MACE-MPA-0 (machine-learned potential) run on SnTaHf2 (Cmcm) finished: volume = 20.4 Å³ per atom
r2SCAN run on CsNa(BF4)2 (R-3) finished: volume = 15.2 Å³ per atom
r2SCAN run on FeAl3 (iron trialuminide) (P4_2/mnm) finished: volume = 15.2 Å³ per atom
PBEsol run on BaZrN2 (P4/nmm) finished: volume = 17.9 Å³ per atom
HSE06 run on Hg2Cd4S3Se3 (P3m1) finished: volume = 27.4 Å³ per atom
PET-OMAD-S+D3(BJ) (machine-learned potential) run on Al6P5As (P3m1), pressurized to 0.5 GPa finished: volume = 20.2 Å³ per atom
r2SCAN run on In3Sr2N2 (C2/m) finished: volume = 22.1 Å³ per atom
PBEsol run on Mg2TaAlB8 (P6/mmm) finished: volume = 9.1 Å³ per atom
r2SCAN run on Cs4P2Se9 (C2/c) finished: volume = 36.5 Å³ per atom
revTPSS run on Ba4Au3Ge20 (Pm-3n) finished: volume = 23.3 Å³ per atom [expt.: volume 23.32 Å³/atom (diffraction)]
r2SCAN+U run on WAlO4 (C2/m) finished: volume = 9.9 Å³ per atom [expt.: volume 9.78 Å³/atom (diffraction)]
SevenNet-0 (machine-learned potential) run on CoOsZr2 (R-3m), (110) in-plane biaxial strain of +3% (remark: not the ground state) finished: volume = 17.6 Å³ per atom
r2SCAN+U+rVV10 run on K3Ag2NiBr9 (P21/m) finished: volume = 28.4 Å³ per atom
r2SCAN run on Hf3C2O (C2/m) finished: volume = 12.3 Å³ per atom
r2SCAN+rVV10 run on CmH2At (R-3m) finished: volume = 19.4 Å³ per atom
r2SCAN+rVV10 run on MgSc4Sb5 (Immm) finished: volume = 25.4 Å³ per atom
PET-MAD-S 1.6+D3(BJ) (machine-learned potential) run on ordered In0.2Ga0.8P0.8Sb0.2 (Imm2), (001) in-plane biaxial strain of -1% finished: volume = 22.1 Å³ per atom
r2SCAN run on Ga2ZnGeP4 (I-42m) finished: volume = 20.1 Å³ per atom
r2SCAN+rVV10 run on PbTe2 (I4/mcm) finished: volume = 33.0 Å³ per atom
PBEsol run on ordered Sr3Al0.5Ga0.5O (I4/mmm) finished: volume = 26.4 Å³ per atom
r2SCAN run on GaIrMn2 (P4/mmm) finished: volume = 14.0 Å³ per atom
r2SCAN run on In4Mn (Im-3m) finished: volume = 24.2 Å³ per atom
r2SCAN+rVV10 run on BaY2Se4 (Pnma) finished: volume = 28.7 Å³ per atom
r2SCAN+rVV10 run on Pd2PaKSb2 (P-3m1) finished: volume = 26.1 Å³ per atom